Calculated properties

When Ni$_3$CuGe$_3$Si (#6) is calculated with DFT (PBEsol), the calculated density is 7.65 g/cc, the formation energy with respect to competing phases is 52 meV per atom and the Fermi-level density of states is 0.32 per eV per atom.

We ran DFT (r2SCAN) on ScAgBi$_2$ (#123) and found that its theoretical E$_g$^SOC is 0.00 eV.

We ran hybrid DFT (HSE06) on Zr$_3$Ni$_4$ (#139) and found that its volume per atom is 15 A^3/atom.

When Ir$_4$Si$_5$ (#11) (at 300 kelvin) is calculated with DFT (r2SCAN) (remark: metallic, and in good metals electrons carry most of the heat; the lattice part leaves out scattering by electrons, so may be too high), the electronic part of the thermal conductivity at 300 K derived from the electrical resistivity via the W–F law is 24 W/m-K, the lattice thermal conductivity along the a axis is 8.9 W/m-K, the LTC along the b-axis is 7.2 W/m-K and the lattice thermal conductivity along the c axis is 8.1 W/m-K.

We ran DFT (LDA) on beta-dichromium nitride (#162) and found that its electronic DOS in a window of about ±0.2 eV centered on the Fermi energy is 1.024 states/eV per atom.

When the CrB-type strontium monogermanide(001) surface (18.6 Å thick) is calculated with vdW-DF3-opt2, the electronic DOS in a window of about ±0.2 eV centered on the Fermi energy is 0.257 states/eV per atom.

We ran r2SCAN+rVV10 on Rb$_2$N$_3$ (#43) and found that its E$_{form}$ is -0.1 eV/atom.

When paraelectric antimony sulfoiodide is calculated with HSE06, corrected for spin-orbit coupling, the theoretical electronic band gap is 2.1 eV. In the lab, it shows a band gap of 1.9 eV (powder, room-temperature diffuse reflectance).